Calculated properties

At the r²SCAN+U and HSE06 level, BaF5V (P212121) shows a highest polar longitudinal frequency of 635 cm-1.
At the the study of doping limits (r²SCAN+rVV10, against HSE06's band edges) level, CdSc2S4 (Fd-3m) shows a p-type doping limit above the valence-band top of 0.15 eV, a n-type doping limit below the conduction-band bottom of -0.60 eV and a higher doping limit of 0.15 eV.
According to r²SCAN+rVV10, CuGd2KSe4 (Cmcm) has a bulk modulus of 50 GPa.
According to r²SCAN+rVV10, MnBr2 (C2/m) has a bulk modulus of 22 GPa. Experiment gives MnBr2 (P-3m1) a bulk modulus of 18.7 GPa.
According to r²SCAN+U, Cr3O4 (I41/amd) (at 600 K) has a frequency below which heat is carried (50%) of 66 cm-1 and a frequency below which heat is carried (90%) of 240 cm-1.
At the DD-RSH-CAM level, a H interstitial defect in parawollastonite (CaO3Si) shows a transition level above valence band (+1/-1) of 6.39 eV and a transition level below conduction band (+1/-1) of 2.73 eV.
At the r²SCAN+U level, NaMnO2 (I-42d) shows a largest atomic moment of 3.15 μB, a magnetisation of 0.00 T and a lead of parallel spins over the best other order of -44 meV per magnetic atom. Experiment gives NaMnO2 (C2/m) an ordered moment of 2.92 μB (for Mn, neutron powder diffraction).
At the DFT (r2SCAN) level, AuYbZn (Pnma) shows a mean Bader basin volume (Yb) of 16.5 Å³, a mean Bader basin volume (Au) of 27.9 Å³ and a mean Bader basin volume (Zn) of 16.6 Å³.